DFT results

ZnS (R3m), +3% biaxial strain in the (0001) plane by PBEsol → mean atomic volume 20.0 A^3/atom [experiment: unstrained ZnS (16-layer polytype, P63mc): volume 19.78 Å³/atom (diffraction)]
LiNbO3-type NiTiO₃ by r2SCAN+U and HSE06 → vibrational frequency with the highest IR intensity 571 cm-1, maximum IR mode intensity 1158 km/mol, total IR intensity 6407 km/mol, ωLO,max 802 cm-1
MnAs2O4 (P42/mbc), at 300 K by r2SCAN+U → κL,a 2.9 W/mK, lattice thermal conductivity along [010] 2.9 W/mK, c-axis lattice thermal conductivity 6.2 W/mK
a-Se-Ge-Sb (20 at.% Ge and 10 at.% Sb, balance Se) by r2SCAN with HSE06's shift (remark: a learned potential made the glass) → refractive index n at λ = 1550 nm 2.652
C₁₃H₁₇BrClNO₂ (P2₁) by r2SCAN+rVV10 → energy above hull (E_hull) 264 meV per atom, cohesive energy (E_coh) 4.52 eV per atom, mass density 1.65 g/cm^3
TlBiCl₄ (C2/c) by r2SCAN+rVV10 → average QTAIM charge of Tl 0.79 e, average QTAIM charge of Bi 1.74 e, average QTAIM charge of Cl -0.63 e
Mg4P6N12S (I-43m), S on N's site, in the growth that favours it most by r2SCAN with HSE06 band edges → E_form at the VBM (q = +1) -0.64 eV, E_form at the VBM (q = 0) 4.24 eV, E_form at the VBM (q = -1) 8.13 eV
ordered SrTe₀.₅Se₀.₅ (R3̄m), at 300 K by r2SCAN+rVV10 → cubic anharmonicity of the forces at classical thermal amplitudes as a percentage of the harmonic term 19, percent of heat-carrying phonon scattering due to four-phonon processes 15, coherences' conductivity κC as a percentage of total lattice thermal conductivity 1